Computed values

## antifluorite Na2Te, +0.8% [110] uniaxial strain
PBE results
V/N: 33.5 Å3/atom
lab value: unstrained Na2Te (Fm-3m): volume 32.42 Å³/atom (diffraction)

## CrMoO3 [R-3]
HSE06 results
V/N: 10.4 Å3/atom

## ordered Ga0.5Al0.5As [P3m1, trigonal], +3.6% [0001] uniaxial strain
PBEsol results
V/N: 23.5 Å3/atom

## ordered BiTe0.5Se0.5 [P3m1, trigonal]
r²SCAN+rVV10 results
V/N: 32.4 Å3/atom

## K3Mn2O8 [R-3m, rhombohedral]
r²SCAN+U results
V/N: 15.4 Å3/atom

## LaMgIr2Si [P4/nmm, tetragonal]
PBE results
V/N: 19.6 Å3/atom

## LuCoP [P-6m2, hexagonal]
PBE results
V/N: 16.2 Å3/atom

## InB2N2P [P3m1, trigonal]
LAK results
V/N: 11.4 Å3/atom